{"compound": "C13H15NO4S", "space_group": "P21", "method": "r2SCAN+rVV10 shifted to the HSE06 gap", "static refractive index n(0)": 1.73, "electronic part of the relative permittivity (ε_el)": 2.99, "refractive index n (λ = 589 nm)": 1.77, "double refraction at long wavelengths": 0.098, "optical birefringence at 589 nm": 0.110, "Abbe number": 27}
{"compound": "OsTe2Cl12", "space_group": "P-1", "method": "r2SCAN+rVV10", "effective mass of electrons [m₀]": 19.00}
{"compound": "NiZrSnSe3", "space_group": "Cmcm", "method": "r2SCAN+rVV10", "ΔE_f [eV atom⁻¹]": -0.89}
{"compound": "dimagnesium tricarbide", "space_group": "P2_1/c", "system": "fluorine substituting for carbon (FC) (2-fold site), 1 of 18 replaced", "method": "hybrid DFT (HSE06)", "substitutional energy [eV]": 4.34}
{"compound": "AlB4N5", "space_group": "I-4m2", "system": "under biaxial strain of -1.5% in the (100) plane", "method": "RS-DDH", "calculated bandgap [eV]": 5.25}
{"compound": "Sn2Au15Ca2", "space_group": "R-3m", "method": "DFT (r2SCAN)", "mean atomic volume [Å³ per atom]": 20.2}
{"compound": "Cr3AlMn2Se8", "space_group": "R-3m", "method": "DFT (r2SCAN)", "net magnetic moment μ [Bohr magnetons per atom]": 1.36}
{"compound": "Cu2Zn0.25Fe0.75GeSe4", "space_group": "I-42m", "system": "random substitutional alloy", "method": "DFT (r2SCAN)", "mean atomic volume [Å³ per atom]": 21.6}
{"compound": "ZnRu4Y5", "space_group": "P4/mmm", "method": "DFT (r2SCAN)", "g(E_F) [per eV per atom]": 0.66}
{"compound": "anatase TiO2", "space_group": "I41/amd", "system": "F on O's site next to N on O's site", "method": "DFT (r2SCAN)", "remark": "F_O–N_O(+8) may not be converged; the host may rearrange around N_O(+7); N_O(+7) may not be converged", "association energy (positive = bound) for (F_O-N_O)[8+] from F_O[+] + N_O[7+] [eV]": -1.25}
{"compound": "ordered Rb0.5K2.5P", "space_group": "P3m1", "method": "DFT (PBEsol)", "remark": "without LO-TO splitting", "highest-frequency Γ mode without LO–TO splitting [cm^-1]": 168}
{"compound": "Al2Pd2Ce (111)", "space_group": "P4/nmm", "method": "DFT (r2SCAN)", "vacuum work function [eV]": 3.73}
{"compound": "YPd2Cu", "space_group": "I4/mmm", "method": "DFT (r2SCAN)", "ΔE_f [eV atom⁻¹]": -0.62}
{"compound": "GaZnCuBa", "space_group": "R3m", "method": "DFT (r2SCAN)", "magnitude of e²qQ/h at the Cu site [MHz]": 34.2, "highest zero-field quadrupole resonance frequency of the Cu nuclei [MHz]": 17.1, "principal component of the electric field gradient at the zinc site [×10²¹ V/m²]": 8.30, "η of the EFG at Zn": 0.00, "magnitude of e²qQ/h at the Zn site [MHz]": 24.5, "highest zero-field quadrupole resonance frequency of the Zn nuclei [MHz]": 7.35}
{"compound": "ordered Mg0.5Zn0.5S", "space_group": "P-4m2", "system": "temperature: 300", "method": "r2SCAN+rVV10", "LTC in the direction of easiest heat flow at 300 K from the phonon Boltzmann equation at the r2SCAN level [W m-1 K-1]": 19.21, "average lattice thermal conductivity κ_L at 300 K without isotope scattering (Boltzmann transport equation, r2SCAN) [W m-1 K-1]": 18.87, "four-phonon (4ph) share of scattering among the phonons responsible for heat transport at 300 K from the Peierls–Boltzmann equation in r2SCAN [%]": 10.0, "κ-weighted median phonon MFP (r2SCAN, BTE, 300 K) [nm]": 105.3, "BTE-calculated LTC along the a axis at 300 K using r2SCAN [W m-1 K-1]": 19.21, "phonon thermal conductivity along b at 300 K from r²SCAN Boltzmann transport calculations [W m-1 K-1]": 19.21}
{"compound": "Al4Ta2C5", "space_group": "R-3m", "method": "DFT (r2SCAN)", "unscreened plasma energy of the conduction electrons [eV]": 2.98, "smallest principal Drude plasma energy ħω_p [eV]": 0.97, "lowest bulk plasmon energy [eV]": 1.53, "transparency bandwidth above the plasmon resonance [eV]": 0.00, "α_s (opaque sample) [%]": 59, "luminous transmittance of a 10 nm thick film [%]": 46}
{"compound": "hexagonal Sn5Ti6", "method": "DFT (r2SCAN)", "remark": "the magnetic order is undecided", "maximum local magnetic moment [μ_B]": 0.40, "J_s [T]": 0.00, "spin polarization ratio at the Fermi energy (absolute value) [%]": 0.00, "ferromagnetic stabilization energy relative to the lowest competing magnetic order [meV per magnetic atom]": -1}
{"compound": "PuHgTl2S4", "space_group": "P2/m", "method": "r2SCAN+rVV10 shifted to the HSE06 gap", "calculated onset–gap separation (E_onset − E_gap) [eV]": 0.15, "photon energy at which the direct absorption coefficient reaches 10 μm⁻¹ [eV]": 1.59, "α_dir(589 nm) [per μm]": 10, "ideal solar cell efficiency for a 0.5 μm thick absorber with direct absorption only [%]": 22.8}
{"compound": "Pt3RhTa4", "space_group": "C2/m", "method": "DFT (r2SCAN)", "modulus of rigidity [GPa]": 120, "Young's modulus (Y) [GPa]": 312, "Poisson's ratio": 0.30, "crystal density [g/cc]": 18.3, "bulk modulus of elasticity [GPa]": 265, "A^U": 1.6}
{"compound": "WAl3Sc3O12", "space_group": "R3", "method": "DFT (r2SCAN)", "calculated bandgap [eV]": 3.85}
{"compound": "SnAuSb", "space_group": "F-43m", "method": "PET-OMat-S (machine-learned potential)", "ΔE_f [eV atom⁻¹]": -0.08}
{"compound": "NiLaCaSi", "space_group": "R3m", "method": "r2SCAN+rVV10", "remark": "metallic, and in good metals electrons carry most of the heat", "bulk modulus divided by modulus of rigidity": 2.60, "v_l [km s⁻¹]": 3.56, "speed of sound (transverse waves) [km s⁻¹]": 1.80, "Debye sound velocity v_D [km s⁻¹]": 2.01, "Debye temperature [K]": 200, "κ_min [W m-1 K-1]": 0.44}
{"compound": "CuSO4·5H2O", "space_group": "P-1", "method": "r2SCAN0", "ΔE_f [eV atom⁻¹]": -1.17, "measured": "formation enthalpy = -544.45 kcal/mol for CuSO4(H2O)5 (chalcanthite, 298 K)"}
{"compound": "Ti19O30", "space_group": "P1", "method": "r2SCAN+U", "fractional change in magnetic moment per fractional change in volume": 0.75, "bulk modulus of elasticity [GPa]": 178}
{"compound": "Sc2Mn4Si3C3", "space_group": "C2/c", "method": "DFT (r2SCAN)", "E_F-referenced center of mass of the occupied C 2p partial DOS [eV]": -4.21}
{"compound": "Zn4Fe5", "space_group": "I4/mmm", "method": "r2SCAN + spin-orbit coupling", "magneto-crystalline anisotropy energy density K_MCA [MJ/m³]": 0.46, "magnetic anisotropy energy (MAE) [meV per magnetic atom]": 0.064, "anisotropy field [T]": 0.85, "dimensionless magnetic hardness (κ)": 0.56, "theoretical maximum energy product [kJ/m³]": 363, "spin magnetization [T]": 1.35}
{"compound": "C8O4Se2", "space_group": "Pnnm", "method": "r2SCAN+D4", "mean atomic volume [Å³ per atom]": 14.8, "measured": "volume = 15.39 Å³/atom (diffraction)"}
{"compound": "ordered CdSe0.5Te0.5 (010)", "space_group": "Cm", "system": "4.5 Å thin film", "method": "DFT (PBEsol)", "CBM depth below vacuum [eV]": 3.51}
{"compound": "K3CdCr2Cl9", "space_group": "P-3m1", "method": "hybrid DFT (HSE06)", "highest Cr on-site moment magnitude within atom-centered spheres [μ_B]": 3.49}
{"compound": "Mn3Cs2S4", "space_group": "Ibam", "method": "DFT (r2SCAN)", "crystal density [g/cc]": 3.89, "E_hull (compound itself excluded from the hull) [meV atom⁻¹]": -87, "cohesion energy [eV atom⁻¹]": 3.87, "measured": "density = 3.83 g/cm³ (orthorhombic, single crystal, pycnometry)"}
{"compound": "pyrite-type platinum dibismuthide", "space_group": "Pa-3", "method": "r2SCAN+rVV10", "modulus of rigidity [GPa]": 36, "Young's modulus (Y) [GPa]": 97}
{"compound": "W2TaSiGe", "space_group": "Pmc2_1", "method": "BEEF-vdW", "DOS within ~0.4 eV of E_F [states/eV per atom]": 0.604}